Simulation summary

According to SevenNet-l3i5 (machine-learned potential), ZrHf3O8 (P-4m2) (-2% (001) biaxial strain) has a volume per atom of 11 Å^3/atom.
At the DFT-PBEsol level, YPd5Al2 (I4/mmm) shows a volume per atom of 15 Å^3/atom.
At the SG4 level, Pd4TaW (P4/mmm) shows a volume per atom of 15 Å^3/atom.
According to DFT (r2SCAN), Rh5Y2As2 (P4/mmm) has a volume per atom of 17 Å^3/atom.
According to DFT (r2SCAN), Fe4Rh (I4/m) has a volume per atom of 12 Å^3/atom.
According to DFT (r2SCAN), Gd3CoNi (C2/m) has a volume per atom of 23 Å^3/atom. Experimentally, it has a volume of 23.03 Å³/atom (296 K, diffraction).
At the DFT (r2SCAN) level, Nb5Ge (Cmmm) shows a volume per atom of 17 Å^3/atom.
According to PBE0, YAgF4 (P4/mmm) has a volume per atom of 14 Å^3/atom.
At the DFT (r2SCAN) level, Sc3SiN2 (P63/mmc) shows a volume per atom of 14 Å^3/atom.
According to vdW-DF2, RuOCl2 (Immm) (at 4 GPa) has a volume per atom of 18 Å^3/atom.
At the r²SCAN+rVV10 level, WBi2Te5 (P1) shows a volume per atom of 32 Å^3/atom.
According to r²SCAN+rVV10, GaNi3P3 (Cm) has a volume per atom of 13 Å^3/atom.
At the DFT (r2SCAN) level, Pd4RhLa (Cmmm) shows a volume per atom of 18 Å^3/atom.
According to PET-MAD-S 1.6 (machine-learned potential), B2 AlNi (Pm-3m) has a volume per atom of 12 Å^3/atom. In experiments on it, the volume is 11.96 Å³/atom (diffraction).
According to r²SCAN+rVV10, KRbB2Br8 (R-3) has a volume per atom of 30 Å^3/atom.
According to hybrid DFT (HSE06), Sc2W2BC2 (P1) (-1.6% biaxial strain in the (001) plane) has a volume per atom of 13 Å^3/atom.
At the SevenNet-l3i5 (machine-learned potential) level, Hf3PN (Cmcm) shows a volume per atom of 15 Å^3/atom.
At the DFT-PBEsol level, Mn4SSe3 (Cm) (remark: not the ground state) shows a volume per atom of 23 Å^3/atom.
At the DFT-PBEsol level, Cu2YGe2 (I4/mmm) shows a volume per atom of 16 Å^3/atom.
At the rev-vdW-DF2 level, PbGe2Cl6 (C2/m) (uniaxial strain ∥ [100]: -2%) shows a volume per atom of 32 Å^3/atom.
At the r²SCAN+rVV10 level, realgar (As4S4) (P21/c) shows a volume per atom of 25 Å^3/atom. In the lab, it shows a volume of 24.90 Å³/atom (296 K, diffraction).
According to optPBE-vdW, Pt3S2O2Te2 (Cm) has a volume per atom of 18 Å^3/atom.
According to hybrid DFT (HSE06), NiCo3Mn4 (P4/mmm) (remark: doubtful: the cell isn't fully relaxed) has a volume per atom of 13 Å^3/atom.
At the DFT (r2SCAN) level, Pt3CeB (P4mm) shows a volume per atom of 16 Å^3/atom.
According to DFT (r2SCAN), GaAl4P3As2 (R3m) has a volume per atom of 21 Å^3/atom.
At the DFT (r2SCAN) level, Hf7CeO16 (P-1) shows a volume per atom of 12 Å^3/atom.
According to hybrid DFT (HSE06), Ga4AlNAs4 (R3m) has a volume per atom of 20 Å^3/atom.
According to DFT (r2SCAN), BaIrO3 (C2/c) has a volume per atom of 14 Å^3/atom. In the lab, BaIrO3 (Pm-3m) shows a volume of 13.79 Å³/atom (diffraction).
At the DFT-PBEsol level, Mg4STe3 (P3m1) shows a volume per atom of 30 Å^3/atom.
At the DFT (r2SCAN) level, Mg49Ge17Bi6Sb4 (F-43m) shows a volume per atom of 24 Å^3/atom.
According to r²SCAN+rVV10, Ca4AsCl5 (C2/m) has a volume per atom of 27 Å^3/atom.
At the r²SCAN+rVV10 level, SmLiFr2I6 (Fm-3m) shows a volume per atom of 43 Å^3/atom.